BLYP run on Co3O4 (Fd-3m) finished: shear modulus of a randomly oriented polycrystal = 85.5 GPa, isotropic modulus of elasticity E = 223 GPa, isotropic Poisson ratio ν = 0.303, elastic stiffness coefficient c11 = 284 GPa, elastic stiffness coefficient c12 = 142 GPa, elastic stiffness coefficient c13 = 142 GPa; vs measured: shear modulus = 83.7 GPa (polycrystal, 295 K, resonant ultrasound spectroscopy), Young's modulus = 219 GPa (polycrystal, 295 K, resonant ultrasound spectroscopy), Poisson's ratio = 0.308 (polycrystal, 295 K, resonant ultrasound spectroscopy)
r2SCAN run on orthorhombic Ga3 Sn1 Sr2 (#69) finished: single-crystal elastic constant C44 = 26.1 GPa, single-crystal elastic constant C55 = 47.9 GPa, single-crystal elastic constant C66 = 27.5 GPa